DFT results

r2SCAN run on Zr2BS (space group P63/mmc) finished: bare intraband plasma frequency ħω_p = 4.07 eV, lowest bare plasma energy over all polarisations = 1.56 eV, energy of the lowest plasmon mode = 19.44 eV, solar absorptance αs (opaque) = 54 %, visible transmittance T_vis at a film thickness of 10 nm = 36 %, energy width ΔE of the hyperbolic window = 0.50 eV
HSE06 with spin–orbit coupling run on Rh2MoO6 (space group P4_2/mnm) finished: ni(600 K) = 5.4e+17 cm⁻³, ni(900 K) = 8.1e+18 cm⁻³
r2SCAN run on Sr6CdZr(BO3)6 (space group R-3), at a temperature of 300 K finished: median mean free path of heat-carrying phonons = 16 nm, median speed of heat-carrying phonons = 2.8 km s⁻¹, median relaxation time τ of the heat carriers = 3.9 ps
r2SCAN+rVV10 run on In2Te3 (indium sesquitelluride) (space group Imm2), at a temperature of 300 K finished: v_median of heat carriers along the axis of smallest κ = 0.84 km s⁻¹, median relaxation time τ of the heat carriers in the most thermally resistive direction = 17 ps
a hybrid's calculation of manganese's light (HSE06 ΔSCF on r2SCAN+U's structure, scaled to measurement) run on clinopyroxene CaZnGe2O6 (space group C2/c) finished: photon energy of Mn(II) emission = 1.848 eV
r2SCAN run on Ba3In8Sn3 (space group Immm) finished: g(EF) = 0.36 per eV per atom
HSE06 run on Dy2CrO6 (space group C2/c) (remark: 4f levels left out) finished: theoretical minimum direct band gap = 3.05 eV
r2SCAN+rVV10 shifted to the HSE06 gap run on Rb2PbGeCl6 (space group P1) finished: theoretical offset of the absorption onset above the band gap = 0.07 eV, direct-transition absorption onset at α = 10 × 10⁴ cm⁻¹ = 3.26 eV, coefficient of direct absorption for 589 nm light = 0.00 per μm, ideal solar cell efficiency for a 0.5 μm thick absorber with direct absorption only = 12.9 %
HISS run on Sr2CaAg2 (space group P4/mbm) finished: density of electronic states g(E) within roughly 0.4 eV on either side of the Fermi level = 0.571 states/eV per atom
HSE06 run on Li2GeF6 (space group P42/mnm), S on F's site, site 8j at 0.31 0.31 0.35 (remark: further charges may be stable) finished: transition level ε(-/0) measured from the VBM = 5.57 eV, transition level ε(-/0) measured down from the CBM = 3.24 eV
HSE06 with spin–orbit coupling run on Ba2NCl (space group R-3m), electrons finished: maximum power factor divided by relaxation time at 300 K = 11 ×10¹⁰ W/(m K² s), maximum power factor divided by relaxation time at 600 K = 31 ×10¹⁰ W/(m K² s), maximum power factor divided by relaxation time at 900 K = 56 ×10¹⁰ W/(m K² s)
r2SCAN+rVV10 run on R3m Sb2TeSe2(0001) on Pnma Cd2GeAs4(100) finished: interface separation energy = 0.365 J/m^2, shortest nearest-neighbor distance across the interface = 3.19 Å, interfacial dipole shift = -0.327 eV
r2SCAN run on TaPt9In2 (space group P4/mmm) finished: G-modulus = 82.6 GPa, elastic modulus = 222 GPa, Poisson's ratio = 0.34, density ρ = 18.7 g/cm³, modulus of hydrostatic compression = 233 GPa, universal anisotropy = 0.32
r2SCAN run on La2Pd3AgAs4 (space group P-4m2) finished: 4d orbital population per Ag atom (occupied states) = 9.7, mean energy of the filled silver 4d states measured from the Fermi level = -5.37 eV, 4s orbital population per As atom (occupied states) = 1.6, mean energy of the filled arsenic 4s states measured from the Fermi level = -11.51 eV, 4p orbital population per As atom (occupied states) = 3.6, mean energy of the filled arsenic 4p states measured from the Fermi level = -3.78 eV
r2SCAN run on Ga13Al3 (space group P1) finished: average Bader volume of Ga = 18.8 Å^3, average Bader volume of Al = 13.5 Å^3
r2SCAN run on Sr2LaRuO6 (space group C2/m) finished: energy above the convex hull = 36 meV per atom, atomization energy per atom = 5.71 eV atom⁻¹, density ρ = 5.76 g/cm³